Simulation summary

Task: estimate the r2SCAN+rVV10 result for cubic NaBr(110) on cubic Sc$_{2}$O$_{3}$(110).
Answer: work of separation W$_{sep}$ 0.588 J m⁻², closest atomic contact across the interface 2.27 Å and interface dipole potential step ΔV 0.895 eV

Task: estimate the mTASK result for the titanium molybdenum lead carbide TiMoPbC (space group P6$_{3}$mc).
Answer: near-Fermi-level density of states (DOS, window half-width ≈ 0.2 eV) 0.317 states/eV per atom

Task: estimate the BEEF-vdW result for MnNbVO6 (space group P1) (on the lattice of CuNbVO6).
Answer: maximum local spin moment 4.264 μ_B

Q: What does r2SCAN give for intermetallic NiPd$_{3}$Ga$_{2}$ (space group Ibam)?
A: The CIELAB lightness L* is 77, the color coordinate a* is 2, the CIELAB b* is 5 and the CIELAB chroma C* is 5.

Q: What does r2SCAN give for intermetallic BaMgIn$_{3}$ (space group I$\bar{4}$m2) ((001)-plane biaxial strain: +0.5%)?
A: The minimum optical phonon frequency ω$_{min}$ at the Γ point (imaginary modes negative) is 47.03 cm⁻¹.

Task: estimate the r2SCAN+rVV10 result for C$_{30}$H$_{26}$F$_{8}$N$_{4}$O$_{2}$ (space group P$\bar{1}$).
Answer: enthalpy of formation -0.32 eV atom⁻¹

Q: What does r2SCAN give for intermetallic YbAg$_{2}$ (space group I4/mmm)?
A: The ρλ product along the least favorable axis is 16.2 ×10⁻¹⁶ Ω m².

Q: What does r2SCAN give for the europium iridium boride EuIr$_{2}$B$_{2}$ (space group Fddd)?
A: The bulk modulus is 187 GPa.

Task: estimate the r2SCAN+rVV10 result for the silver aluminum selenide AgAl$_{2}$Se$_{4}$ (space group I$\bar{4}$).
Answer: elastic constant C$_{11}$ 45.9 GPa, elastic constant C$_{12}$ 32.5 GPa, elastic constant C$_{13}$ 33.0 GPa, elastic constant C$_{33}$ 39.7 GPa, elastic constant C$_{44}$ 13.0 GPa and elastic constant C$_{66}$ 11.8 GPa

Task: estimate the r2SCAN+rVV10 result for the barium ruthenium gold nitride Ba$_{2}$RuAuN (space group P4/mmm).
Answer: elastic constant C$_{11}$ 110 GPa, elastic constant C$_{12}$ 27.9 GPa, elastic constant C$_{13}$ 28.2 GPa, elastic constant C$_{33}$ 299 GPa, elastic constant C$_{44}$ 17.0 GPa and elastic constant C$_{66}$ 18.3 GPa

Task: estimate the r2SCAN result for the potassium gold germanide K$_{3}$AuGe$_{4}$ (space group Pmmn) (remark: without LO-TO splitting).
Answer: highest Γ-point phonon frequency 264 cm⁻¹

Task: estimate the r2SCAN result for the cesium lead silicide Cs$_{2}$PbSi (space group I4$_{1}$/a).
Answer: cell volume per atom 43.0 Å³ per atom

Task: estimate the r2SCAN+rVV10 result for Cs3Y2ThS6 (space group C2/m).
Answer: R at λ = 450 nm 15 %, R at λ = 550 nm 12 %, R at λ = 633 nm 10 % and R at λ = 650 nm 9 %

Q: What does r2SCAN give for Zr2Ni3RhSi4 (space group P-4m2)?
A: The density of states at the Fermi level is 0.26 per eV per atom.

Experiment gives unstrained LaCuGa3 (I4mm) a volume of 19.17 Å³/atom (293 K, diffraction).
Task: estimate the r2SCAN result for LaCuGa3 (space group I4mm) (+2% uniaxial strain along [110]).
Answer: cell volume per atom 19.3 Å³ per atom

Q: What does MACE-MPA-0 (machine-learned potential) give for intermetallic Hf$_{3}$Ni (space group P4/mmm)?
A: The enthalpy of formation is -0.21 eV atom⁻¹.

Task: estimate the r2SCAN result for intermetallic TiNi$_{3}$ (space group P6$_{3}$/mmc).
Answer: imaginary dielectric function ε$_{2}$ (interband only) at 0.5 eV 22, imaginary dielectric function ε$_{2}$ (interband only) at 0.75 eV 30, imaginary dielectric function ε$_{2}$ (interband only) at 1 eV 35, imaginary dielectric function ε$_{2}$ (interband only) at 1.25 eV 56, imaginary dielectric function ε$_{2}$ (interband only) at 1.5 eV 50 and imaginary dielectric function ε$_{2}$ (interband only) at 2 eV 47

Q: What does r2SCAN and r2SCAN+rVV10 give for GaAlSeS (space group P3m1) (remark: signs depend on the cell's orientation)?
A: The clamped-ion electro-optic coefficient r$_{33}$ is -1.39 pm/V, the clamped-ion electro-optic coefficient r$_{22}$ is -0.98 pm/V, the clamped-ion electro-optic coefficient r$_{51}$ is 0.66 pm/V and the clamped-ion electro-optic coefficient r$_{13}$ is 0.50 pm/V.

As measured, C6H11Cl3O2 (P21/c) has a volume of 10.45 Å³/atom (223 K, diffraction).
Task: estimate the PET-MAD-S 1.6+D3(BJ) (machine-learned potential) result for C$_{6}$H$_{11}$Cl$_{3}$O$_{2}$ (space group P2$_{1}$/c).
Answer: cell volume per atom 10.0 Å³ per atom

Task: estimate the r2SCAN+rVV10 result for C$_{13}$H$_{10}$CrO$_{5}$ (space group P$\bar{1}$).
Answer: electric field gradient V$_{zz}$ at Cr 3.38 ×10²¹ V/m², Cr-site field-gradient asymmetry parameter 0.31, unsigned quadrupole coupling constant (QCC) of Cr 12.2 MHz and highest zero-field quadrupole resonance frequency of the Cr nuclei 6.22 MHz

Q: What does r2SCAN+DMFT at 600 K, paramagnetic give for the hafnium tantalum nitride HfTa$_{3}$N$_{6}$ (space group P2$_{1}$/m)?
A: The DMFT mass enhancement is 1.04, the Sommerfeld coefficient γ per formula unit from DMFT is 5.0 mJ/(mol K²), the equal-time local moment from DMFT is 1.437 μ_B, the DMFT persistent local moment is 0.07 μ_B and the energy gap from paramagnetic DMFT is 0.0 eV.

Q: What does r2SCAN+rVV10 give for C$_{8}$H$_{7}$ClO$_{2}$S (space group P2$_{1}$/c)?
A: The shortest H–O distance is 1.01 Å, the shortest C–H distance is 1.08 Å, the shortest C–O distance is 1.23 Å, the nearest-neighbour C–C distance is 1.38 Å, the shortest C–Cl distance is 1.74 Å and the shortest C–S distance is 1.76 Å.

Q: What does r2SCAN+U give for TbCrTeO$_{6}$ (space group P$\bar{3}$1c) (at a temperature of 600 K)?
A: The lattice thermal conductivity (κ$_{l}$) along [100] is 5.7 W m⁻¹ K⁻¹, the b-axis lattice thermal conductivity is 5.7 W m⁻¹ K⁻¹ and the lattice thermal conductivity κ$_{l}$ in the c direction is 4.7 W m⁻¹ K⁻¹.

Q: What does r2SCAN give for ZrNb5Mo6 (space group Immm)?
A: The real relative permittivity (n² − k²) at 633 nm is -3.2 and the ε$_{2}$ at 633 nm is 20.

Q: What does r2SCAN give for intermetallic AgIn$_{2}$Ga$_{2}$ (space group P4/mbm)?
A: The real relative permittivity (n² − k²) at 633 nm is -33 and the ε$_{2}$ at 633 nm is 21.

Q: What does PET-OMat-S+D3(BJ) (machine-learned potential) give for Cd$_{3}$Mg$_{2}$S$_{4}$Te (space group R3m)?
A: The cell volume per atom is 25.9 Å³ per atom.

Q: What does HSE06 give for MgZnSSe (space group Pm) ((001)-plane biaxial strain: -1.6%)?
A: The calculated smallest valence-to-conduction band gap at the same k-point is 3.121 eV.

Task: estimate the r2SCAN result for the yttrium platinum phosphide Y$_{2}$Pt$_{3}$P (space group Fmmm).
Answer: ρλ product along the least favorable axis 57.5 ×10⁻¹⁶ Ω m²

Task: estimate the r2SCAN+rVV10 result for the titanium niobium telluride TiNbTe$_{4}$ (space group C2/m).
Answer: 400–700 nm absorption cross section per volume of a sphere in water in the small-particle limit 15 μm²/μm³ and 700–1350 nm absorption cross section per volume of a sphere in water in the small-particle limit 7.2 μm²/μm³

Q: What does r2SCAN give for Sr2Ni5Ge4 (space group C2/m)?
A: The average Bader volume per Sr atom is 19.3 Å³, the average Bader volume per Ni atom is 14.1 Å³ and the average Bader volume per Ge atom is 21.1 Å³.

Q: What does r2SCAN+U+rVV10 give for TlZnCrCl6 (space group P312)?
A: The energy above the convex hull is 42 meV per atom, the D$_{calc}$ is 3.76 g/cm^3 and the formation energy E$_{f}$ calculated with spin–orbit coupling (SOC) is -1.299 eV atom⁻¹.

Task: estimate the r2SCAN+rVV10 result for orthorhombic NdRhO$_{3}$(011) on tetragonal MgF$_{2}$(100), fit 2.
Answer: work of separation W$_{sep}$ 1.03 J m⁻², closest atomic contact across the interface 2.06 Å and interface dipole potential step ΔV -1.94 eV